Simulation summary

r2SCAN+rVV10 run on Cu3CrS3 in No. 148 finished: K0 = 97 GPa
PBE+D3 run on NaSi3BO8 in P-1 finished: K0 = 74 GPa [measured: bulk modulus = 68.7 GPa (triclinic feldspar, B ordered in T1o, high-pressure powder X-ray diffraction)]
r²SCAN run on NdP5O14 in No. 14 finished: 5d-projected electron count per Nd site in the occupied bands = 1.1, barycentre of the filled part of the Nd 5d band referenced to the valence band edge Ev = -3.63 eV, 3p-projected electron count per P site in the occupied bands = 1.1, barycentre of the filled part of the P 3p band referenced to the valence band edge Ev = -5.90 eV, 2p-projected electron count per O site in the occupied bands = 4.9, barycentre of the filled part of the O 2p band referenced to the valence band edge Ev = -2.99 eV
r²SCAN run on orthorhombic Ag2SO4 in No. 70 finished: Ag-site Vzz = -7.09 ×10²¹ V/m², electric field gradient asymmetry η at the silver nucleus = 0.08, S-site Vzz = -0.093 ×10²¹ V/m², electric field gradient asymmetry η at the sulfur nucleus = 0.91, S quadrupolar coupling constant CQ (absolute value) = 0.156 MHz, frequency of the uppermost S NQR line = 0.088 MHz
r2SCAN+U run on BaFe6As4O20 in No. 6 finished: largest site-resolved magnetic moment = 3.84 μB, magnetisation μ0M = 0.00 T, FM stabilisation energy against the most favourable competing order = -150.9 meV per magnetic atom
r²SCAN run on Ca3Pt3Ga8 in No. 71 finished: plasma energy ħω_p = 4.10 eV, vF,rms = 6.17 ×10⁵ m/s, figure of merit ρ0λ = 19.2 ×10⁻¹⁶ Ω m², ħω_p,min = 3.46 eV, maximum plasma frequency = 4.58 eV, ρ0λ along the best axis = 14.5 ×10⁻¹⁶ Ω m²
r2SCAN+rVV10 run on SnBi in No. 44 finished: interband part of Im ε(ω) at a photon energy of 0.5 eV = 115, interband part of Im ε(ω) at a photon energy of 0.75 eV = 71, interband part of Im ε(ω) at a photon energy of 1 eV = 62, interband part of Im ε(ω) at a photon energy of 1.25 eV = 38, interband part of Im ε(ω) at a photon energy of 1.5 eV = 28, interband part of Im ε(ω) at a photon energy of 2 eV = 13
r²SCAN run on CoRh6Pt2 in No. 12 finished: electric field gradient asymmetry η at the cobalt nucleus = 0.46
r2SCAN + spin-orbit coupling run on Cd2Ge2As3P in No. 5 (remark: The undoped crystal's own electrons and holes change the coefficient by 10 μV/K or more up to 10¹⁸ per cm³ at 600 K and up to 10¹⁹ at 900 K, and the second set's often at heavier doping and lower temperature too. Those values hang on the gap, and on giving electrons and holes the same relaxation time. r2SCAN usually makes a gap too narrow. HSE06 gives these bands a gap of 0.83 eV) finished: undoped electrical conductivity over relaxation time along the best-conducting direction at 300 K = 0.00025 ×10¹⁸ per Ω m s, undoped electrical conductivity over relaxation time along the best-conducting direction at 600 K = 0.043 ×10¹⁸ per Ω m s, undoped electrical conductivity over relaxation time along the best-conducting direction at 900 K = 0.32 ×10¹⁸ per Ω m s, σ/τ (no doping, second principal direction, T = 300 K) = 0.00016 ×10¹⁸ per Ω m s, σ/τ (no doping, second principal direction, T = 600 K) = 0.032 ×10¹⁸ per Ω m s, σ/τ (no doping, second principal direction, T = 900 K) = 0.25 ×10¹⁸ per Ω m s
HSE06 run on ScPO4 in No. 181 finished: calculated Eg^dir = 6.86 eV, calculated E_gap with SO coupling = 6.85 eV [measured: ScPO4 (I41/amd): optical gap = 7.5 eV (powder, exciton peak in VUV luminescence excitation spectrum)]
r²SCAN run on Y8CuSe7 in No. 225 finished: interband part of Im ε(ω) at a photon energy of 3 eV = 3.2, interband part of Im ε(ω) at a photon energy of 5 eV = 6.9
HSE06 run on Ag2Sc2NpS6 in No. 12 finished: calculated Eg = 2.18 eV